The first ionization energy of polonium is 8.42 eV.

The measured first ionization energy of holmium is 6.02 eV.

Lutetium's first ionization energy is 5.43 eV.

In the gas phase, lead has a first ionization energy of 7.42 eV as a free atom.

The first ionization energy of thulium is 6.18 eV.

Tables give the first ionization energy of oxygen as 13.62 eV.